Computed values

Within PBEsol, Bi8O9Se3 [Imm2] is found to have a net moment of 0.00 μB/atom. Within PBE force theorem, VCo2Zn [Fm-3m] (transition: Néel) is found to have a Curie-Weiss temperature by the force theorem of 117 K, a magnon bandwidth by the force theorem of 291 meV and a magnon speed by the force theorem of 34.2 km/s. Within r2SCAN, monoclinic ZnWO₄ is found to have a volume of 10.9 Å³/atom. Experiment gives it a volume of 11.07 Å³/atom (293 K, diffraction). A neutral aluminum vacancy in cubic ScAl₃N₄ [Pm-3m] (32-atom cell, chemical potentials of the pure elements) was studied in SevenNet-l3i5 (machine-learned potential), where its defect formation energy equals 5.58 eV. Within r2SCAN, tetragonal Zr₃Ru [P4/mmm] is found to have a volume of 20.1 Å³/atom. Within r2SCAN+rVV10, hexagonal Lu₂Ni₂I [P6₃/mmc] is found to have a spin polarisation of the current, negative for the minority spin of 0.0 %, a root-mean-square Fermi velocity of 2.64 10⁵ m/s, a lowest plasma frequency of any direction of 1.02 eV, a resistivity times mean free path of 27.2 10⁻¹⁶ Ω m², a resistivity times mean free path, along the best axis of 20.0 10⁻¹⁶ Ω m² and a resistivity times mean free path, along the worst axis of 98.3 10⁻¹⁶ Ω m². Within r2SCAN+rVV10, monoclinic Pb₂P₂Se₆ [P2₁/c] is found to have a density of 6.06 g/cm³ and a cohesive energy of 3.37 eV/atom. Experimentally, it has a density of 6.14 g/cm³. rhombohedral BaSi₂ [R-3m] was studied in r2SCAN, where its density equals 3.90 g/cm³, its energy above competing phases equals 167 meV/atom, its cohesive energy equals 4.08 eV/atom and its states at Fermi level equals 0.29 per eV per atom. Measurements on BaSi2 (orthorhombic BaSi2 type, Pnma) find a density of 3.54 g/cm³.